L12 AuPd3 [No. 221], (111) slab, 11.3 Å thick by DFT (PBEsol) → workfunction 5.4 eV
cubic K3Sb by r2SCAN+rVV10 → mean atomic volume 37 A^3/atom; vs observed: volume = 38.29 Å³/atom (diffraction)
triclinic ordered Sn0.0625Si0.4375Ge0.5 [No. 1], P_{Ge} center (site 8 of 8), 1 in every 16 substituted by PET-OMat-S (machine-learned potential) → substitutional energy 0.1 eV
tetragonal BaMn2PuO6 [No. 123] by r2SCAN+U → magnetic moment 1.2 Bohr magnetons per atom
monoclinic Sr2AgReO6 [No. 14] by DFT (r2SCAN) → mean atomic volume 14 A^3/atom
Janus SnSSe by PBE+D3 → calculated Eg 0.7 eV; vs observed: SnSSe (alloy, P-3m1): band gap = 1.59 eV (nanostructure, diffuse reflectance)
monoclinic TiSn3S7Se [No. 8], freestanding sheet, thickness 1 layer by PBE+D3(BJ) → cleavage energy Ecl 0.3 J/m^2
cubic NaMgRhH6 [No. 216] by DFT-LDA → formation energy per atom -0.5 eV/atom